Q: What does PET-OMAD-S (machine-learned potential) give for RbKSc2S4 [P-6m2]?
A: The volume per atom is 22.8 A^3/atom.

Q: What does r²SCAN give for KCN [P41]?
A: The volume per atom is 17.9 A^3/atom.

Q: What does r²SCAN+U give for Li4Cr3VO8 [P2/m]?
A: The volume per atom is 8.8 A^3/atom.

Q: What does r²SCAN give for BaMg2Pt2 [No. 139]?
A: The volume per atom is 22.7 A^3/atom.

Q: What does SG4 give for Be2ZnCd5S8 [No. 5]?
A: The volume per atom is 20.8 A^3/atom.

Q: What does r²SCAN give for Ti4Ta4SiGe3 [No. 38] ((100)-plane biaxial strain: +2.4%)?
A: The volume per atom is 17.6 A^3/atom.

Q: What does HSE06+D3 give for La2H2ClI3 [No. 156]?
A: The volume per atom is 28.6 A^3/atom.

Task: estimate the LDA result for V2Te [P4/nmm].
Answer: volume per atom 17.5 A^3/atom

Q: What does r²SCAN+rVV10 give for Mg2Pt3In [No. 123]?
A: The volume per atom is 16.0 A^3/atom.

Q: What does r²SCAN give for SrRuTeO6 [No. 149]?
A: The volume per atom is 14.2 A^3/atom.

Q: What does r²SCAN give for CeCrPO [No. 129]?
A: The volume per atom is 16.3 A^3/atom.

Q: What does HSE give for Na2CoGaO4 [No. 7]?
A: The volume per atom is 13.3 A^3/atom.

Task: estimate the HSE result for chalcopyrite AgGaS2 [I-42d].
Answer: volume per atom 21.8 A^3/atom
When it is measured, the volume is 21.15 Å³/atom (diffraction).

Task: estimate the r²SCAN+rVV10 result for CuHgPCl [No. 14].
Answer: volume per atom 21.1 A^3/atom

Q: What does LDA give for Ca2Ag2SeTeF2 [No. 99]?
A: The volume per atom is 18.1 A^3/atom.

Q: What does r²SCAN give for Fe6CN3 [No. 146] (spin-restricted)?
A: The volume per atom is 8.5 A^3/atom.